Calculated properties

formula	space group	system	observed	theory	atomic volume [Å³ per atom]
LaRh6Ge4	P-6m2, hexagonal	-	-	r²SCAN	16
n = 2 Ruddlesden–Popper Sr3Ti2O7	-	-1.6% equibiaxial strain in (001)	unstrained Sr3Ti2O7 (I4/mmm): volume = 12.92 Å³/atom (diffraction)	LDA	12
La3YLu2O9	P3m1	-	-	SevenNet-0 (machine-learned potential)	15
Sc2ZnGe2	P4/mbm, tetragonal	-	-	r²SCAN	18
ordered InP0.2As0.8	I-4, tetragonal	-	-	r²SCAN	28
AuIn	P6_3/mmc, hexagonal	-	-	r²SCAN	22
Ba2Ca4Si3GeO14	Pm	-	-	GGA-PBEsol	16
VAsP	C2/m, monoclinic	-	-	LDA	14
CuSb2	Pnnm	-	-	r²SCAN	23
Ni2VSe4	P-42m, tetragonal	-	-	r²SCAN+rVV10	22
AlAs (aluminum arsenide)	P4_2/mnm, tetragonal	-	AlAs (F-43m): volume = 22.67 Å³/atom (diffraction)	LDA	23
Ni7UO2(BO4)2(BO3)2	Pnnm, orthorhombic	-	volume = 9.52 Å³/atom (diffraction)	r²SCAN+U	10
C3H9ClOPdS	P2_1/c, monoclinic	-	volume = 10.75 Å³/atom (100 K, diffraction)	r²SCAN+rVV10	10
Sc4GeSe3	P2/c, monoclinic	-2% equibiaxial strain in (001)	-	PET-MAD-S 1.6 (machine-learned potential)	20
Ac3Au2	Pnma	-	-	r²SCAN	35
AgNi(SO4)2	C2/m, monoclinic	-	-	r²SCAN+U	12